{"formula": "tetragonal Ag4MnTe4", "sg": "I-42m", "xc": "r²SCAN+rVV10", "states at the Fermi level [per eV per atom]": 0.53}
{"formula": "rhombohedral Ba2Mg5Zn12", "sg": "R-3m", "xc": "r²SCAN", "electrons outside the atoms per formula unit": 0.04}
{"formula": "Zr6ZnAs2", "sg": "P-62m", "xc": "r²SCAN", "states at the Fermi level per eV per atom of its element (Zr 4d)": 0.73, "states at the Fermi level per eV per atom of its element (Zn 3d)": 0.037, "states at the Fermi level per eV per atom of its element (As 4s)": 0.007, "states at the Fermi level per eV per atom of its element (As 4p)": 0.079}
{"formula": "tetragonal PbYBiZrO6", "sg": "P4bm", "xc": "r²SCAN+rVV10", "volume [Å³/atom]": 14.9}
{"formula": "MgPt7Ge2Bi2", "sg": "I4/mmm", "xc": "HSE", "calculated band gap with spin-orbit coupling [eV]": 0.00}
{"formula": "orthorhombic NiPt", "sg": "Pmc2_1", "observed": "Ni0.5Pt0.5 (alloy, Fm-3m): saturation moment per atom 0.22 μB (average moment per atom)", "xc": "r²SCAN", "magnetisation [T]": 0.56, "spin polarisation at Fermi level [%]": -55}
{"formula": "trigonal Y3SbP2", "sg": "P-3m1", "xc": "r²SCAN", "mean interband ε2 from 800 to 2500 nm": 7.9}
{"formula": "rhombohedral CrTi4Se8", "sg": "R-3m", "xc": "HSE", "calculated band gap [eV]": 0.00}